First-principles data

compound	symmetry	method	result	experimental value
ordered Hf0.8Zr0.2N	I4/m, #87	r2SCAN	shear modulus 161 GPa; Young's modulus 405 GPa; Poisson ratio 0.26; density 12.4 g/cm³; hydrostatic bulk modulus 279 GPa; universal anisotropy index 0.50	-
NaAgSn2F10·2H2O	P1, #1	r2SCAN	shear modulus 11 GPa; Young's modulus 29 GPa	-
LaAuIn4	Cmcm, #63	r2SCAN	shear modulus 21.3 GPa; Young's modulus 57.6 GPa; Poisson ratio 0.35; density 8.77 g/cm³; hydrostatic bulk modulus 65.2 GPa; universal anisotropy index 1.5	-
CoUS3	Pnma	r2SCAN	shear modulus 41.5 GPa; Young's modulus 107 GPa; Poisson ratio 0.29; density 7.24 g/cm³; hydrostatic bulk modulus 80.8 GPa; universal anisotropy index 0.60	-
beta-molybdenum disilicide	P6222, #180	r2SCAN	shear modulus 165 GPa; Young's modulus 397 GPa; Poisson ratio 0.20; density 6.33 g/cm³; hydrostatic bulk modulus 221 GPa; universal anisotropy index 0.04	density 6.32 g/cm³ (β, CrSi2 type); MoSi2 (I4/mmm): Young's modulus 407 GPa (ceramic, sintered), Poisson's ratio 0.15 (single crystal, ultrasonic pulse echo at room temperature); MoSi2 (tetragonal, I4/mmm): shear modulus 162.9 GPa (298 K, about 95% dense, 5.966 g/cc), bulk modulus 188.7 GPa (298 K, about 95% dense, 5.966 g/cc)
FeIn2Te4	Pmn21, #31	r2SCAN	shear modulus 13 GPa; Young's modulus 33 GPa	-
SrLa2WO7	P21/c, #14	r2SCAN	shear modulus 53.2 GPa; Young's modulus 137 GPa; Poisson ratio 0.28; density 7.01 g/cm³; hydrostatic bulk modulus 105 GPa; universal anisotropy index 0.33	-
TmZn	Pm-3m, #221	r2SCAN	shear modulus 41.5 GPa; Young's modulus 104 GPa; Poisson ratio 0.26; density 9.15 g/cm³; hydrostatic bulk modulus 72.1 GPa; universal anisotropy index 0.73	shear modulus 38.1 GPa (single crystal, 300 K, Hill average of measured single-crystal elastic constants), Young's modulus 97 GPa (single crystal, 300 K, Hill average of measured single-crystal elastic constants), Poisson's ratio 0.27 (single crystal, 300 K, Hill average of measured single-crystal elastic constants), bulk modulus 70.7 GPa (300 K)
AgW13Te4Se22	R3, #146	r²SCAN+rVV10	shear modulus 25 GPa; Young's modulus 60 GPa	-